GaIr6Ru (space group P4/mmm)
functional: DFT-r2SCAN
bare Drude plasma energy: 5.58 eV
minimum principal-axis bare plasma energy ħω_p,min: 4.40 eV
plasmonic quality factor −ε_1/ε_2 at 633 nm: 0.34
total solar absorptance of an opaque surface: 27 %
visible light transmittance of a 10 nm film: 8 %
hyperbolic bandwidth: 0.00 eV

C8H16Au2N8Zn (space group C2/m)
functional: r2SCAN+rVV10
percent change in lattice parameter a per 1% change in volume: 0.02
axial strain ε_b (%) at a volume strain of 1%: 0.23
percentage change in lattice constant c for a volume change of 1%: 0.32

Pd2HfSr (space group P4/mmm)
functional: r2SCAN+rVV10
enthalpy of formation: -0.6 eV atom⁻¹

CuAgTiZr (space group P4mm)
functional: DFT (LDA)
electronic DOS in a window of about ±0.4 eV centered on the Fermi energy: 0.636 states/eV per atom

CoCuTe4 (space group C2/m)
functional: DFT-r2SCAN
remark: metallic, and in good metals electrons carry most of the heat
B/G: 1.78
compressional wave velocity: 3.43 km/s
S-wave velocity V_S: 1.95 km/s
average elastic wave velocity v_m: 2.16 km/s
Θ_D: 224 K
minimum lattice contribution to the thermal conductivity: 0.49 W/(m K)

WNb6TaC4 (space group P3m1)
functional: PBEsol+DMFT
largest local d moment surviving at long times in the paramagnet: 0.053 μB
largest unscreened (instantaneous) d-shell local moment: 1.686 μB
ratio of the quasiparticle effective mass to the band mass: 1.061

rhombohedral MgTiO3(0001)/cubic SnTe(111) interface
functional: r2SCAN+rVV10
interface separation energy: 0.49 J/m^2
minimum distance across the interface d_min: 2.45 Å
dipole potential step across the interface: -0.87 eV

Cd7Se5Te2 (space group I-4m2), neutral Cd-on-Te antisite, 28-atom cell
functional: r2SCAN+rVV10
remark: doubtful: the moment doesn't fit the electron count, so bands are partly filled on this k-mesh
net spin magnetic moment per cell: 0.790 μB
largest single-site spin moment (m_max): 0.092 μB

A15 GaNb3
functional: DFT-r2SCAN
average atomic basin volume of niobium from Bader analysis: 17.1 Å3
average atomic basin volume of gallium from Bader analysis: 17.6 Å3

RbPd2F5 (space group Imma), at 300 K
functional: DFT-r2SCAN
median heat-carrier MFP: 2.0 nm
median group velocity of heat-carrying phonons: 1.6 km/s
median lifetime of heat-carrying phonons: 1.4 ps

CdGeN2 (space group Pna2_1), In replacing Cd, in equilibrium with the phases into which the crystal would decompose
functional: r2SCAN with HSE06 band edges
energy of formation for net charge +1 with the electron chemical potential at the VBM: -2.29 eV
energy of formation for net charge 0 with the electron chemical potential at the VBM: -0.05 eV

SrAg2V4O12 (space group P4/nbm), at 300 K
functional: DFT-r2SCAN
phononic part of the thermal conductivity: 1.4 W/(m K)
lattice contribution to thermal conductivity in the isotopically pure limit: 1.4 W/(m K)
κ_lat (grain size 100 nm): 1.3 W/(m K)
thermal diffusivity α (lattice only): 0.65 mm²/s
heat capacity at constant volume (C_v): 2.15 MJ/(m³ K)
anharmonic phonon linewidth as a percentage of phonon frequency (weighted by heat capacity): 3.9

MgSr3BaRbSbTe4 (space group P4/nmm)
functional: DFT-r2SCAN
magnetization M: 0.0 μ_B/atom

AgCa2 (space group C2/m)
functional: DFT-r2SCAN
visible light transmittance of a 10 nm film: 57 %
hyperbolic bandwidth: 0.00 eV
mean interband ε″ (800–2500 nm): 33

CaS3O10 (space group P2_1/c), Ca-site vacancy
functional: r2SCAN with HSE06 band edges
remark: further charges may be stable
number of unpaired spins in charge state -1: 1
number of unpaired spins in charge state -2: 0.00

NiCu5Zn6 (space group Immm)
functional: DFT-r2SCAN
hyperbolic bandwidth: 0.00 eV
mean interband ε″ (800–2500 nm): 14

NaSn2VCl8 (space group P2/m)
functional: r2SCAN+U+rVV10 shifted to the HSE06 gap
calculated absorption onset energy minus bandgap: 0.31 eV
direct optical absorption onset E_onset at 10 μm⁻¹: 3.57 eV
direct contribution to the absorption coefficient at 589 nm: 0.031 per μm
maximum theoretical PV efficiency for a 0.5-micrometer-thick absorber (direct absorption only): 12.2 %

NiLiO2 (space group C2/m), temperature: 300
functional: Boltzmann equation in the hybrid HSE06
average phonon linewidth as a percentage of frequency at 300 K from a BTE calculation at the HSE06 level: 2.58 %
ratio of coherences' conductivity κ_C to total lattice thermal conductivity at 300 K (Boltzmann equation, HSE06): 2.42 %

In4AuAgNi2Cu2 (space group Cm)
functional: DFT-PBEsol
average nearest-neighbor distance around Ag (CN = 11): 2.822 Å
average nearest-neighbor distance around Au (CN = 11): 2.823 Å

MgSn3 (space group P63/mmc)
functional: DFT-r2SCAN
N(E_F): 0.48 per eV per atom

cubic CuBr(110)/tetragonal Bi2MgO6(110) interface
functional: r2SCAN+rVV10
interface separation energy: 1.17 J/m^2
minimum distance across the interface d_min: 1.83 Å

tetragonal TaAs(001)/cubic RuGe(100) interface
functional: r2SCAN+rVV10
minimum distance across the interface d_min: 2.57 Å

AgNi2Sc2 (space group P4/mbm)
functional: DFT-r2SCAN
C11: 157 GPa
C12: 93.5 GPa
C13: 85.2 GPa
C33: 141 GPa
C44: 45.7 GPa
C66: 44.0 GPa

roquesite (InCuS2)
functional: DFT-PBEsol
enthalpy of formation: -0.5 eV atom⁻¹
experiment: formation enthalpy = -222 kJ/mol (from 902 to 1,110 K, by Knudsen-cell mass spectrometry)